Calculated properties

Formula & Space group & Case & Theory & Result & experimental value \\
\hline
ZrPdGe & Pnma & (101) surface & r2SCAN+rVV10 & E_surf 2.2 J/m² & - \\
LiGaTiS4 & #82 & - & r2SCAN & density ρ 2.64 g/cm³; energy relative to competing phases 125 meV/atom; energy of cohesion 4.19 eV/atom & - \\
half-Heusler ScNiSb & - & (111) plane strained biaxially by -0.5% & AM05 & direction-averaged hole mass mh (harmonic mean) 0.361 m_0 & - \\
Tl4TiS4 & #2 & - & r2SCAN+rVV10 & density ρ 6.48 g/cm³; energy of cohesion 3.78 eV/atom & - \\
BaAg2SnSe4 & I222 & - & r2SCAN+rVV10 & net magnetization 0.0 μB per atom & - \\
HfZrO2Se2 & #146 & - & r2SCAN with independent particles and HSE06's gap, at 589 nm & birefringence Δn at 589 nm for a photon energy below the direct gap 0.002; real part of the refractive index at 589 nm (provided the direct gap exceeds the photon energy) 2.89 & - \\
NaYMgSb2 & #156 & - & r2SCAN & high-frequency relative permittivity 11.25 & - \\
GeSiO4 & Pmn21 & - & PBEsol & atomic volume 9 A^3/atom & - \\
YZnAsO & P4/nmm & temperature: 300 & Boltzmann equation in PET-MAD (on a structure that the potential relaxed and DFT didn't) & average lattice thermal conductivity at 300 K from the Boltzmann transport equation with a machine-learned potential 4.60 W/(m·K); average isotopically pure lattice thermal conductivity at 300 K (BTE, machine-learning potential) 4.60 W/(m·K); MLIP-BTE average phonon linewidth normalized by frequency at 300 K 3.0 %; phonon mean free path at 50% cumulative lattice thermal conductivity at 300 K (BTE, machine-learning potential) 11.2 nm & - \\
Zn2SSe & #156 & (0001) plane strained biaxially by +0.8% & PBE & atomic volume 22 A^3/atom & - \\
Pd2CdZn & #139 & - & r2SCAN & bulk resistivity at room temperature 4 μΩ cm & - \\
MgZr2N & #194 & - & r2SCAN+rVV10 & density ρ 5.09 g/cm³; energy relative to competing phases 65 meV/atom; energy of cohesion 5.65 eV/atom; D(EF) 0.47 per eV per atom & - \\
Fe(CN)2 & #162 & - & r2SCAN & density ρ 2.80 g/cm³; energy relative to competing phases 282 meV/atom; energy of cohesion 5.67 eV/atom & Fe(CN)2 (amorphous): density = 1.6 g/cm³ \\
UPtGe & #160 & - & r2SCAN & atomic volume 23 A^3/atom & UPtGe (Imm2): volume = 19.36 Å³/atom (diffraction) \\
KAuS2 & #47 & - & r2SCAN+rVV10 & E_f -0.7 eV/atom & - \\
In4GeSiS4 & #164 & - & HSE06 & E_f -0.5 eV/atom & - \\
Rb7V2F11 & Cmmm & - & r2SCAN+U & maximum on-site magnetic moment 2.21 μ_B; magnetization 0.00 T; magnetic energy difference ΔE = E_other − EFM (lowest-energy other order) -49 meV per magnetic atom & - \\
B-type Ho2O3 & - & - & HSE06 & E_f -3.7 eV/atom & Ho2O3 (body-centred cubic, Ia-3): formation enthalpy = -449.5 kcal/mol (298.15 K) \\
NiMnSiO5 & #15 & - & r2SCAN+U & maximum on-site magnetic moment 2.62 μ_B; magnetization 0.14 T; magnetic energy difference ΔE = E_other − EFM (lowest-energy other order) -10.5 meV per magnetic atom & - \\
CdVO3 & #63 & - & HSE06 & calculated band gap Eg 3.3 eV & - \\
Mg2Si & Fm-3m & - & PBEsol & B0 56 GPa & bulk modulus = 55 GPa \\
zircon-type ScAsO4 & - & - & r2SCAN+rVV10 & calculated minimum direct band gap 4.325 eV & - \\
Zr3Cu4Zn & Im-3m & - & r2SCAN & density ρ 7.53 g/cm³; energy relative to competing phases 169 meV/atom; energy of cohesion 4.32 eV/atom; D(EF) 0.63 per eV per atom & - \\
Tl3Sb & #167 & - & r2SCAN & net magnetization 0.0 μB per atom & - \\